Calculated properties

## KBa2PaSe5 (#71)
r²SCAN+rVV10 results
computed lowest direct bandgap: 1.41 eV
computed electronic band gap E_g with SOC included: 1.14 eV

## C8H8N18O8 (P-1)
HSE06 results
computed lowest direct bandgap: 2.87 eV
computed electronic band gap E_g with SOC included: 2.86 eV

## Co3Pa(BO3)4 (#5)
r²SCAN+U results
computed lowest direct bandgap: 1.05 eV
computed electronic band gap E_g with SOC included: 1.00 eV

## CsCl-type CsAu (Pm-3m)
r²SCAN, corrected for spin-orbit coupling results
computed lowest direct bandgap: 1.48 eV

## Np2Ti2O5S2 (#139)
HSE06 results
computed lowest direct bandgap: 0.51 eV

## YAlGeO5 (#55)
HSE06 results
computed lowest direct bandgap: 5.95 eV

## RaEuBr4 (#15)
r²SCAN+rVV10 results
computed lowest direct bandgap: 0.62 eV
computed electronic band gap E_g with SOC included: 0.32 eV

## Hf3N4 (Fd-3m)
r²SCAN results
computed lowest direct bandgap: 1.45 eV
computed electronic band gap E_g with SOC included: 1.30 eV
observed: Hf3N4 (I-43d): band gap = 2.05 eV (soft X-ray absorption and emission spectroscopy)

## Ra2TiTaO6 (I4/mmm)
HSE06 results
computed lowest direct bandgap: 1.84 eV
computed electronic band gap E_g with SOC included: 1.76 eV

## PbSnBr4 (#10)
HSE06 results
computed lowest direct bandgap: 2.92 eV
computed electronic band gap E_g with SOC included: 2.44 eV
computed direct gap E_g,dir with spin-orbit coupling included: 2.61 eV

## Ca2CoF6 (P21/c)
r²SCAN+U results
computed lowest direct bandgap: 3.91 eV

## SrGa2S4 (#70)
r²SCANh results
computed lowest direct bandgap: 3.95 eV